Measured properties

By experiment, one obtains for PuFe2 (C15 Laves (MgCu2 type), Fd-3m, Z = 8) a cell volume V of 372 Å³.

By experiment, one obtains for Ba3(PO4)2 (rhombohedral, R-3m, 39 atoms per cell, hexagonal axes) a cell volume V of 570 Å³.

Measurements on UN2 (CaF2 type, Fm-3m, 12 atoms per cell, X-ray diffraction) yield a cell volume V of 150 Å³.

Measurements on LiNbZnO4 (P4122, 28 atoms per cell, 293 K, diffraction) yield a cell volume V of 310 Å³.

Measurements on Li4H3BrO3 (P21/m, Z = 2, diffraction) yield a cell volume V of 268 Å³.

Measurements on Gd3Ni5Al19 (Cmcm, 108 atoms per cell, single crystal, 293 K, single-crystal X-ray diffraction) yield a cell volume V of 1770 Å³.

Measurements on Pd (Fm-3m, 4 atoms per cell) yield a cell volume V of 58 Å³.

By experiment, one obtains for USiO4 (I41/amd, 24 atoms per cell, 295 K, synchrotron powder XRD) a cell volume V of 306 Å³.

By experiment, one obtains for HoB2 (P6/mmm, 3 atoms per cell, diffraction) a cell volume V of 36 Å³.

Measurements on In2Te3 (tetradymite type, R-3m, hexagonal axes, 15 atoms per cell, high-pressure phase) yield a cell volume V of 468 Å³.

Measurements on Ag3PO4 (H2_1, P-43n, Z = 2, diffraction) yield a cell volume V of 217 Å³.

By experiment, one obtains for Zr4Rh2O (cubic eta-carbide type, Fd-3m, 112 atoms per cell, powder, 300 K, synchrotron XRD) a cell volume V of 1910 Å³.

Measurements on Cu2FeSiSe4 (stannite, I-42m, 16 atoms per cell, 300 K) yield a cell volume V of 337 Å³.

Measurements on C23H16 (P-1, Z = 2, 296 K, diffraction) yield a cell volume V of 767 Å³.

By experiment, one obtains for Ba3Li2V2Cl4O7 (C2/m, 72 atoms per cell, 293 K, diffraction) a cell volume V of 1340 Å³.

Measurements on GdCu4Al8 (I4/mmm, 26 atoms per cell, single crystal) yield a cell volume V of 394 Å³.

By experiment, one obtains for C9H9CuNO2S (P-1, 46 atoms per cell, 120 K, diffraction) a cell volume V of 458 Å³.

By experiment, one obtains for URhSb (MgAgAs type, F-43m, Z = 4, powder, X-ray diffraction) a cell volume V of 279 Å³.

Measurements on H3C2N (Cmc21, Z = 4, 206 K, diffraction) yield a cell volume V of 258 Å³.

Measurements on Ta2B (C16 (CuAl2 type), I4/mcm, 12 atoms per cell) yield a cell volume V of 163 Å³.

By experiment, one obtains for C9H10AgNO3 (P21, 48 atoms per cell, 296 K, diffraction) a cell volume V of 474 Å³.

Measurements on CaCuSi4O10 (P4/ncc, Z = 4, diffraction) yield a cell volume V of 811 Å³.

Measurements on Sc2Ni12P7 (P-6, 21 atoms per cell, 295 K, diffraction) yield a cell volume V of 256 Å³.

By experiment, one obtains for CaMg(CO3)2 (dolomite, R-3, hexagonal axes, Z = 3) a cell volume V of 324 Å³.